compound; space group; system; method; remark; result; lab value
cubic Cu4I3Cl; P-43m, #215; -; PET-OMAD-S (machine-learned potential); -; bulk modulus 50 GPa; -
alpha-CoI2; P-3m1; -; r2SCAN+U+rVV10; -; "largest atomic moment 2.62 μB; magnetisation 0.00 T; lead of parallel spins over the best other order -4 meV per magnetic atom"; -
tetragonal LaYSi2; I41md, #109; -; DFT-r2SCAN; -; formation energy -0.76 eV/atom; -
tetragonal ScAlN2; P-4m2, #115; (001)-plane biaxial strain: -2.4%; r2SCAN+rVV10; -; "energy relative to the unstrained cell 9.372 meV/atom; mean in-plane stress, positive in tension -5.254 GPa"; -
rutile-type RhO2; -; -; DFT-PBE; -; volume 10.7 Å³/atom; -
beta-Sn; -; external pressure of 1.5 GPa; GFN1-xTB (tight binding); -; lowest optical phonon at the zone centre (negative if imaginary) -55.62 cm⁻¹; -
monoclinic Ta2ReSe6; Cm, #8; -; DFT-PBE; -; volume 24.1 Å³/atom; -
NaCo(CO3)2; P-3; -; DFT-HSE06; -; calculated least direct gap 4.20 eV; -
tetragonal Fe4GaN5; I-4, #82; -; DFT-r2SCAN; -; "density 5.41 g/cm³; cohesive energy 4.75 eV/atom"; -
NaCl-type CsH; -; -; DFT-PBEsol; -; "Poisson's ratio (Hill average) 0.204; longitudinal speed of sound in a polycrystal 2.365 km/s; transverse speed of sound in a polycrystal 1.441 km/s; elastic Debye temperature 151.4 K"; -
Pt2Si; I4/mmm; at 6 GPa; PET-OMat-S (machine-learned potential); -; volume 15.3 Å³/atom; Pt2Si (I4/mmm) at ambient pressure: volume 15.49 Å³/atom (diffraction)
LiCl3; Pnma; -; DFT-r2SCAN; -; "density 1.81 g/cm³; energy above competing phases 63 meV/atom; cohesive energy 2.39 eV/atom"; -
orthorhombic Sr2GeO4; Fddd, #70; -; DFT-PBE; -; "density 4.48 g/cm³; energy above competing phases -37 meV/atom; cohesive energy 5.28 eV/atom"; -
Si2O3ClF; Pc; -; r2SCAN+rVV10; -; formation energy -2.81 eV/atom; -
monoclinic Pb2YSbO6; C2/c, #15; -; DFT-HSE06; -; volume 14.4 Å³/atom; volume 14.33 Å³/atom (300 K, diffraction)
orthorhombic Hf3Zr2SnSb3; Cmcm, #63; -; DFT-r2SCAN; -; "density 10.14 g/cm³; cohesive energy 5.21 eV/atom; states at Fermi level 0.57 per eV per atom"; -
monoclinic Li4SiO4; Cm, #8; -; a learned potential, on a structure that the potential relaxed and DFT didn't; -; "volume by a learned potential, on a structure that it relaxed and DFT didn't 11.35 Å³ per atom; formation energy by a learned potential, on a structure that it relaxed and DFT didn't -2.608 eV per atom; energy above rivals by a learned potential, on a structure that it relaxed and DFT didn't 73 meV per atom"; Li4SiO4 (P21/m): formation enthalpy -552.5 kcal/mol (298 K, crystalline, from the elements)
rhombohedral Mn3(PO4)2; R-3m, #166; -; r2SCAN+U; -; magnetic moment 0.00 μB/atom; -
orthorhombic Na2NiP2; Cmcm, #63; -; DFT-HSE06; -; calculated band gap 0.97 eV; -
cubic ScNi2Ga; Fm-3m, #225; -; DFT-PBE; -; "density 6.96 g/cm³; energy above competing phases 9 meV/atom; cohesive energy 4.63 eV/atom; states at Fermi level 0.61 per eV per atom"; -
tetragonal GdRuSi; P4/nmm, #129; -; DFT-r2SCAN; -; volume 19.6 Å³/atom; volume 19.11 Å³/atom (diffraction)
trigonal AlBPSb; P3m1, #156; -; GW (G0W0 from PBE); -; calculated smallest direct gap 1.842 eV; -
orthorhombic Ge2ON2; Cmc21, #36; -; r2SCAN with independent particles and HSE06's gap, where absorption reaches 1 per μm; by direct transitions alone, 0.26 eV above the indirect gap; photon energy at which absorption reaches 1 per μm 4.69 eV; -
orthorhombic Bi2GeO5; Cmc21, #36; -; DFT-HSE06; -; calculated band gap 3.76 eV; Bi2GeO5 (orthorhombic, Cmc21): optical gap 3.35 eV (powder, nanostructure, from absorption edge near 370 nm, nanosheet microflowers, UV-vis diffuse reflectance)